## Y6Ni16Si7 [Fm-3m]
DFT-r2SCAN results
crystal density: 6.93 g/cm^3
energy relative to competing phases: 29 meV/atom
E_coh per atom: 5.21 eV per atom
DOS(EF): 0.69 per eV per atom

## PbMgSeTe [Pmn2_1]
PET-OMat-S (machine-learned potential) results
K0: 23 GPa

## Sr3In2O5F2 [I4/mmm]
DFT-HSE06 results
computed direct gap Eg^dir: 4.56 eV
computed band gap with SOC: 3.22 eV

## double perovskite calcium magnesium tungstate, electron carriers
r2SCAN + spin-orbit coupling results
S at carrier concentration 1e+18 cm⁻³ and T = 600 K: -745 uV/K
S at carrier concentration 1e+19 cm⁻³ and T = 600 K: -547 uV/K
S at carrier concentration 1e+20 cm⁻³ and T = 600 K: -353 uV/K
S at carrier concentration 1e+21 cm⁻³ and T = 600 K: -182 uV/K

## Si2N2O (disilicon dinitride oxide) [Cmc2_1], nitrogen–silicon divacancy (VN–VSi)
DFT-HSE06 results
remark: v_N–v_Si(-2) can rearrange into a lower defect; v_N–v_Si can rearrange into a lower defect; v_N(0) can rearrange into a lower defect; v_N can rearrange into a lower defect; the host may rearrange around v_Si(-2); v_Si can rearrange into a lower defect
binding energy of the complex for (V_N-V_Si)²⁻ formed from V_N⁰ + V_Si²⁻ (energy released on pairing): 5.03 eV

## Tl2UZrO6 [Fm-3m]
DFT-r2SCAN results
electron effective mass mn* (density of states): 22 m_0
effective density of states in the conduction band at room temperature: 2.5e+21 cm⁻³
gap to the next-higher conduction band: 0.49 eV
hole mass: 0.56 m_0
valence-band density-of-states effective mass: 1.5 m_0
Nv at room temperature: 4.6e+19 cm⁻³

## Mg4Ir7Sb6 [Im-3m]
DFT-r2SCAN results
partial DOS of Ir 5d states at EF per eV and Ir atom: 0.29
partial DOS of Sb 5s states at EF per eV and Sb atom: 0.028
partial DOS of Sb 5p states at EF per eV and Sb atom: 0.15

## Co2Pd7 [P-31m]
EAM (force field) results
average volume per atom: 14.1 Å^3/atom

## Ca2MgPt4Ga3 [P-4m2]
DFT-r2SCAN results
avg. Bader vol. (Ca): 13.6 Å^3
avg. Bader vol. (Mg): 5.8 Å^3
avg. Bader vol. (Pt): 27.1 Å^3
avg. Bader vol. (Ga): 15.6 Å^3

## ordered GeTe0.5Se0.5 [R3m], fluorine at the tellurium position (FTe), in the growth that favours it most
r2SCAN+rVV10 with HSE06 band edges results
defect formation energy at the valence band maximum (q = +1): 1.76 eV
defect formation energy at the valence band maximum (q = 0): 1.05 eV
defect formation energy at the valence band maximum (q = -1): 1.07 eV

## ZrCuZn11 [C2/m]
DFT-r2SCAN results
interband part of Im ε(ω) at a photon energy of 3 eV: 27
interband part of Im ε(ω) at a photon energy of 5 eV: 5.9

## HgC4N2H4Br2 [C2/m]
r2SCAN+rVV10 results
average volume per atom: 14.1 Å^3/atom
experimental value: volume 14.24 Å³/atom (100 K, diffraction)